## RbHfF5 in Cmce, Al on Hf's site
DD-RSH-CAM results
transition level above valence band (0/-1): 4.26 eV
transition level below conduction band (0/-1): 8.94 eV

## Ni3B in Pnma
DFT (r2SCAN) results
states at the Fermi level per eV per atom of its element (Ni 3d): 0.72
states at the Fermi level per eV per atom of its element (B 2p): 0.19

## V2S5 in P21/m
HSE06+D3(BJ) results
remark: doubtful
computed band gap: 0.40 eV

## Te2SO7 in Pmn21
r2SCAN and r2SCAN+rVV10 results
remark: signs depend on the cell's orientation
electrons' part of the Pockels coefficient (r33): 1.17 pm/V
electrons' part of the Pockels coefficient (r51): 0.81 pm/V
electrons' part of the Pockels coefficient (r13): 0.80 pm/V
electrons' part of the Pockels coefficient (r23): -0.27 pm/V
electrons' part of the Pockels coefficient (r42): -0.26 pm/V

## CoLaB5O10 in P2_1/c
r2SCAN+U results
energy above hull: 0.0 meV/atom
density: 4.29 g/cm³

## HfZr12Al3 in P4/mmm
DFT (r2SCAN) results
resistivity times mean free path along worst axis: 25.2 ×10⁻¹⁶ Ω m²

## Ru2Y3Ge3 in Cmcm
DFT (r2SCAN) results
resistivity times mean free path along worst axis: 50.4 ×10⁻¹⁶ Ω m²

## GaCu2Sr in R-3m, (10-14) slab
DFT-PBEsol results
surface energy: 0.95 J/m²

## BaSi4O9 in P-6c2, substitutional Al impurity at the Si site, site 2c at 1/3 2/3 0, in the growth that favours it most
r2SCAN with HSE06 band edges results
remark: further charges may be stable
formation energy with Fermi level in mid gap: -0.23 eV

## MnZnCa3O6 in R-3c
r2SCAN+U results
highest phonon frequency: 672 cm-1
mean phonon frequency: 327 cm-1
Debye temperature of the mean phonon frequency: 628 K
widest phonon gap: 30 cm-1
zero point energy: 60.9 meV/atom
isochoric specific heat at 298 K: 0.651 J/(g K)

## AlLa2Ge3 in Pmm2
DFT (r2SCAN) results
plasma frequency: 3.68 eV
rms Fermi velocity: 4.82 ×10⁵ m/s
resistivity times mean free path: 19.0 ×10⁻¹⁶ Ω m²
lowest plasma frequency: 2.86 eV
highest plasma frequency: 4.14 eV
resistivity times mean free path along best axis: 16.2 ×10⁻¹⁶ Ω m²

## In2MgN2 in R-3m
Boltzmann equation in r2SCAN results
share of the lattice thermal conductivity that is tunnelling between modes at 300 K by the Boltzmann equation in r2SCAN: 1.69 %
ratio of the best direction's lattice thermal conductivity to the worst's at 300 K by the Boltzmann equation in r2SCAN: 1.07
lattice thermal conductivity in its worst direction at 300 K by the Boltzmann equation in r2SCAN: 9.25 W/(m K)
mean width of the phonons, as a share of their frequency, in r2SCAN at 300 K: 2.8 %
mean lattice thermal conductivity in r2SCAN at 300 K: 9.68 W/(m K)

## ordered AlSb0.5As0.5 in P-4m2, As-on-Al antisite
hybrid DFT (HSE06) results
zero phonon line (hole capture at charge 0): 0.75 eV
relaxation energy (hole capture at charge 0): 0.16 eV
mean phonon energy (hole capture at charge 0): 30 meV
lower bound on the Huang Rhys factor (hole capture at charge 0): 5.2
classical barrier to nonradiative capture (hole capture at charge 0): 0.57 eV
emission peak if radiative (hole capture at charge 0): 0.60 eV

## PaBi2Na2Se6 in C2/m
r2SCAN+rVV10 results
mean Bader basin volume (Na): 9.7 Å³
mean Bader basin volume (Bi): 23.4 Å³
mean Bader basin volume (Pa): 21.5 Å³
mean Bader basin volume (Se): 37.4 Å³

## WSr3N4 in Pmn2_1, substitutional vanadium impurity at the W site
r2SCAN with HSE06 band edges results
transition level above valence band (0/-1): 1.21 eV
transition level below conduction band (0/-1): 1.92 eV

## Y4CTe2S in P2/m
DFT (r2SCAN) results
elastic constant (C44): 64.1 GPa
elastic constant (C55): 57.5 GPa
elastic constant (C66): 58.2 GPa
elastic constant (C15): -12.4 GPa
elastic constant (C25): 16.9 GPa
elastic constant (C35): -1.1 GPa

## O-La-Si glass (18.2 at.% La and 18.2 at.% Si, balance O), substitutional Gd impurity at the La site, mean over sites, Fermi level at the valence band's top, against hcp Gd and double hcp La
DFT (r2SCAN) results
remark: the same calculation in HSE06 failed its lab check; a learned potential made the glass
formation energy (charge +1): 0.00 eV
formation energy (charge 0): 0.27 eV
formation energy (charge -1): 4.59 eV

## Al3V2 in P4_132, (001) slab, 6.6 Å film
hybrid DFT (HSE06) results
density of states within about 0.2 eV of the Fermi level: 0.605 states/eV per atom

## MgGeP2 in I-42d, Sb on Ge's site
r2SCAN with HSE06 band edges results
emission width at 300 K (hole capture at charge 0): 0.35 eV

## BiCdNa in Pnma
r2SCAN with spin-orbit coupling results
inversion energy by r2SCAN (negative if inverted): -0.95 eV

## Nb2TiSb in P4_2/mmc
DFT (r2SCAN) results
volume: 18.2 Å³ per atom

## B1 InSe
DFT (r2SCAN) results
density of states within about 0.4 eV of the Fermi level: 0.434 states/eV per atom

## AlYO3 in P3m1
DFT-PBEsol results
lowest optical phonon at the zone centre (negative if imaginary): 139.2 cm⁻¹
mean electronic relative permittivity: 4.090
long-wavelength refractive index (mean over directions): 2.022
birefringence (extraordinary less ordinary index): -0.081
experiment: AlYO3 (Pnma): size of the birefringence = 0.017 (single crystal, at 589 nm); AlYO3 (orthorhombic distorted perovskite (Pbnm), Pnma): electronic permittivity = 3.625 (single crystal, along b, 300 K, spectroscopic ellipsometry); AlYO3 (orthorhombic, Pnma): refractive index = 1.938 (single crystal, at 589 nm, birefringent)

## ilmenite-type TiZnO3 in R-3, O interstitial
r2SCAN with HSE06 band edges results
zero phonon line (electron capture at charge +1): 3.66 eV

## Mg3Sn2O7 in Cmc21, holes
HSE06 + SOC results
remark: The holes are so heavy that they may hop rather than move in bands, which the calculation assumes
Seebeck coefficient at 600 K (doping 1e+18 per cm³): 854 μV/K
Seebeck coefficient at 600 K (doping 1e+19 per cm³): 656 μV/K
Seebeck coefficient at 600 K (doping 1e+20 per cm³): 458 μV/K
Seebeck coefficient at 600 K (doping 1e+21 per cm³): 259 μV/K

## P6/mmm ThNi2(0001) on Fm-3m Cs2PbCl6(111)
r2SCAN+rVV10 with HSE06 band edges results
remark: this method failed a lab check: a barrier's change between two metals on one substrate
electron barrier: -0.52 eV
hole barrier: 2.94 eV

## Th4C3 in R-3m
r2SCAN+D4 results
remark: the magnetic order is undecided
largest atomic moment: 0.09 μB
magnetisation: 0.04 T
size of the spin polarisation at Fermi level: 28 %

## TaNiIrZn in I-4m2
DFT (r2SCAN) results
remark: metallic, and in good metals electrons carry most of the heat
bulk over shear modulus: 3.00
longitudinal sound speed: 4.82 km/s
transverse sound speed: 2.32 km/s
mean sound speed: 2.60 km/s
Debye temperature: 323 K
minimum lattice thermal conductivity: 0.91 W/(m K)

## RhSrH5 in Pbcm
DFT (r2SCAN) results
gap slope with pressure: -23.0 meV/GPa
computed gap slope with log volume: 1.26 eV
computed least direct gap slope with log volume: 1.09 eV
hydrostatic bulk modulus: 55.0 GPa

## SrGe5 in Imma
DFT (r2SCAN) results
permittivity at 633 nm (ε1): 6.6
permittivity at 633 nm (ε2): 29

## CeBr4 in P2/c
r2SCAN+rVV10 results
electrons per atom (filled shells, Ce 5d): 2.0
electrons per atom (filled shells, Ce 4f): 1.0
band centre from the valence band top (filled shells, Ce 4f): -0.77 eV
electrons per atom (filled shells, Br 4p): 5.2
band centre from the valence band top (filled shells, Br 4p): -1.27 eV

## CrTa5 in C2/m, -1% uniaxial strain along [001]
DFT (r2SCAN) results
lowest optical phonon at the zone centre (negative if imaginary): 101.1 cm⁻¹